Calculated properties

| crystal | space group | case | measured | method | result |
|---|---|---|---|---|---|
| Ga5Al(BO3)6 | No. 2 | - | - | r2SCAN | formation energy -2.4 eV per atom |
| KNa2Zn3Sb3 | No. 187 | - | - | HSEsol | calculated band gap 0.8 eV |
| B2 ScAg | - | under uniaxial strain of +2% in the [001] direction | unstrained ScAg (Pm-3m): volume = 19.86 Å³/atom (diffraction) | PBEsol | volume 19 Å³ per atom |
| Cs3BeIBr4 | No. 140 | - | - | r2SCAN+rVV10 | shear modulus 7.1 GPa; Young's modulus 18.1 GPa |
| antifluorite diberyllium carbide | - | under uniaxial strain of +1.6% in the [111] direction | - | PBEsol | bulk modulus 198 GPa |
| rock-salt scandium monosulphide | No. 225 | at 2 gigapascals | ScS (Fm-3m) at ambient pressure: volume = 17.23 Å³/atom (diffraction) | LDA | volume 16 Å³ per atom |
| LaNi2P2 | No. 139 | - | - | r2SCAN | magnetic moment 0.0 μB per atom |
| anatase (titanium(IV) oxide) | - | at 2.5 gigapascals | TiO2 (anatase, I41/amd) at ambient pressure: electron mass = 1 m_e (approximate) | PBEsol | electron effective mass 0.55 electron masses |
| zinc-blende ZnS | - | at 3 gigapascals | ZnS (zincblende, F-43m) at ambient pressure: hole mass = 0.59 m_e (300 K) | r2SCAN | hole mass (harmonic mean over directions) 0.395 m_e |
| Gd2NH3 | No. 164 | - | - | r2SCAN | density 8.41 g/cm³; energy above competing phases -8 meV/atom; cohesive energy 4.36 eV/atom; states at Fermi level 0.02 per eV per atom |
| 2H-SiC | P63mc | -2.25% biaxial strain in the (10-10) plane | - | EDIP (force field) | lowest optical phonon at the zone centre (negative if imaginary) 318.0 cm⁻¹ |
| AcRu2As2 | No. 139 | - | - | r2SCAN+rVV10 | volume 20 Å³ per atom |